Formula & Symmetry & System & lab value & Theory & Remark & Effective mass of electrons [mₑ] \\
\hline
Pb2ScBiO6 & R-3 & +0.75% uniaxial strain along [0001] & - & mBJ & - & 0.56 \\
BaPdO3 & C2/m & - & - & HSEsol & doubtful & 1.05 \\
K4TlBr5 & Immm & - & - & r2SCAN+rVV10 & - & 0.53 \\
hexagonal Br$_{2}$ILi & P6$_{3}$/mmc & - & - & DFT-r2SCAN & - & 0.37 \\
ScInS$_2$ & P6$_3$/mmc & under biaxial strain of -0.5% in the (10-10) plane & - & MGGAC & - & 0.41 \\
TlGaO$_2$ & Ima2 & - & - & DFT-r2SCAN & - & 0.53 \\
MnSbO4 & Pbcn & - & - & r2SCAN+U & - & 1.90 \\
BaLa$_7$Mg$_5$Nb$_3$O$_{24}$ & P1 & - & - & DFT-r2SCAN & - & 9.20 \\
Bi$_2$S$_3$ & R-3c & - & Bi2S3 (Pnma): electron mass 0.76 m_e (polycrystal, 3.4e+19 carriers per cm³, 295 K) & r2SCAN+rVV10 & - & 0.32 \\
Li$_{10}$N$_3$Br & P-6m2 & - & - & DFT-r2SCAN & - & 0.38 \\
Cs3PdO2 & Pnnm & - & - & r2SCAN+rVV10 & - & 7.20 \\
WSSe & P-6m2 & - & - & rev-vdW-DF2 & - & 0.45 \\
BaV$_2$O$_6$ & C2/m & - & - & DFT-r2SCAN & - & 3.40 \\
V(PO4)(OH) & P-1 & - & - & r2SCAN+U & - & 3.20 \\
Cd$_4$MnTe$_4$Se & I-4 & - & - & r2SCAN+rVV10 & - & 0.16 \\
BaUPO2 & Cmcm & - & - & DFT-r2SCAN & - & 1.60 \\
Hg2OI & C2/c & - & - & r2SCAN+rVV10 & - & 0.62 \\
SnS & P2$_1$/m & cell parameters taken from SnSe & unstrained SnS (Pnma): electron mass 0.45 m_e (density-of-states, approximate) & DFT-HSE06 & - & 0.23 \\
C$_{20}$H$_{13}$Br$_2$As & P-1 & - & - & HSE06+D3 & - & 2.49 \\
Hf$_2$SnS$_6$ & P-31m & two-dimensional (2D) nanosheet, 2 ML & - & optB88-vdW & - & 0.39 \\
PbCdIn$_2$Cl$_6$ & P4mm & - & - & r2SCAN+rVV10 & - & 0.52 \\
RbCs$_2$As & Fm-3m & - & - & DFT-PBEsol & - & 0.16 \\
C$_8$H$_{12}$O$_3$ & P-1 & - & - & r2SCAN+rVV10 & - & 28.00 \\
HfPtS3Te & P3m1 & +1.5% uniaxial strain along [0001] & - & MN15-L & - & 0.67 \\
monoclinic Ca$_{3}$P$_{6}$Sm$_{2}$U & C2/m & - & - & DFT-r2SCAN & - & 7.10 \\
In$_4$SiGe$_3$O$_{14}$ & P1 & - & - & DFT-PBEsol & - & 0.26 \\
KThO(AsO4) & C2/c & - & - & DFT-r2SCAN & - & 0.55 \\
SeOF$_2$ & Pca2$_1$ & - & - & r2SCAN+rVV10 & - & 1.10 \\
BaYTe2F & P4/mmm & - & - & r2SCAN+rVV10 & - & 0.30 \\
Cd$_3$Zn$_2$SeTe$_4$ & I-4m2 & - & - & SG4 & - & 0.07 \\
AsSF & P2$_1$/m & - & - & r2SCAN+rVV10 & - & 0.57 \\
Cd$_2$ZnHgS$_4$ & Pc & superlattice with 2/2 periodicity & - & mBJ & - & 0.23 \\